[r2SCAN] TiTaN (P31m): phonon resistivity ρph perpendicular to c at T = 300 K = 67.61 μΩ·cm, ρph(300 K) along c = 40.99 μΩ·cm, electron-phonon coupling strength λ = 0.331, electron mean free path (EMFP) at 300 K = 5.049 nm
[PBEsol] InZr4N2S (P-6m2), on the lattice of Zr4InC2S: phonon resistivity ρph perpendicular to c at T = 300 K = 25.87 μΩ·cm, ρph(300 K) along c = 81.86 μΩ·cm, electron-phonon coupling strength λ = 0.422, electron mean free path (EMFP) at 300 K = 5.745 nm
[PBEsol] NiZrSi (P6_3mc) (remark: doubtful): phonon resistivity ρph perpendicular to c at T = 300 K = 35.34 μΩ·cm, ρph(300 K) along c = 90.78 μΩ·cm, electron-phonon coupling strength λ = 0.255, electron mean free path (EMFP) at 300 K = 18.87 nm
[r2SCAN] PtRh2Ru3 (P3m1): phonon resistivity ρph perpendicular to c at T = 300 K = 10.83 μΩ·cm, ρph(300 K) along c = 22.72 μΩ·cm, electron-phonon coupling strength λ = 0.592, electron mean free path (EMFP) at 300 K = 4.428 nm
[r2SCAN] ZnY3 (P4/mmm): phonon resistivity ρph perpendicular to c at T = 300 K = 87.26 μΩ·cm, ρph(300 K) along c = 115.0 μΩ·cm, electron-phonon coupling strength λ = 0.599, electron mean free path (EMFP) at 300 K = 2.292 nm
[PBEsol] Co2LaB2 (I4/mmm), at 3 GPa: phonon resistivity ρph perpendicular to c at T = 300 K = 23.72 μΩ·cm, ρph(300 K) along c = 13.78 μΩ·cm, electron-phonon coupling strength λ = 0.316, electron mean free path (EMFP) at 300 K = 7.611 nm [experimental value: Co2LaB2 (I4/mmm) at ambient pressure: resistivity 70 μΩ cm (polycrystal, 300 K, DC four-probe)]
[r2SCAN] Rh (R-3m): phonon resistivity ρph perpendicular to c at T = 300 K = 9.698 μΩ·cm, ρph(300 K) along c = 9.976 μΩ·cm, electron-phonon coupling strength λ = 0.552, electron mean free path (EMFP) at 300 K = 4.976 nm [experimental value: Rh (Fm-3m): resistivity 4.55 μΩ cm (273 K, electrical conductivity), resistivity 4.35 μΩ cm (conductivity, rounded to integer), electron–phonon coupling constant 0.27 (empirical, from tunnelling, Tc and specific heat)]
[r2SCAN] AlB2-type TiB2 (P6/mmm) (remark: doubtful: two programs disagree under PBEsol): phonon resistivity ρph perpendicular to c at T = 300 K = 6.274 μΩ·cm, ρph(300 K) along c = 7.923 μΩ·cm [experimental value: resistivity 9 μΩ cm (298 K), resistivity 6.5 μΩ cm (single crystal, along c, 293 K)]
[PBEsol] Ta4C2PS (P-6m2), on the lattice of V4C2PS: phonon resistivity ρph perpendicular to c at T = 300 K = 14.26 μΩ·cm, ρph(300 K) along c = 14.31 μΩ·cm, electron-phonon coupling strength λ = 0.605, electron mean free path (EMFP) at 300 K = 6.911 nm
[PBEsol] Ti2NSb (P63/mmc): phonon resistivity ρph perpendicular to c at T = 300 K = 15.56 μΩ·cm, ρph(300 K) along c = 19.31 μΩ·cm, electron-phonon coupling strength λ = 0.368, electron mean free path (EMFP) at 300 K = 7.248 nm
[r2SCAN] ZrNbRuC (P63mc): phonon resistivity ρph perpendicular to c at T = 300 K = 60.92 μΩ·cm, ρph(300 K) along c = 85.78 μΩ·cm, electron-phonon coupling strength λ = 0.997, electron mean free path (EMFP) at 300 K = 2.958 nm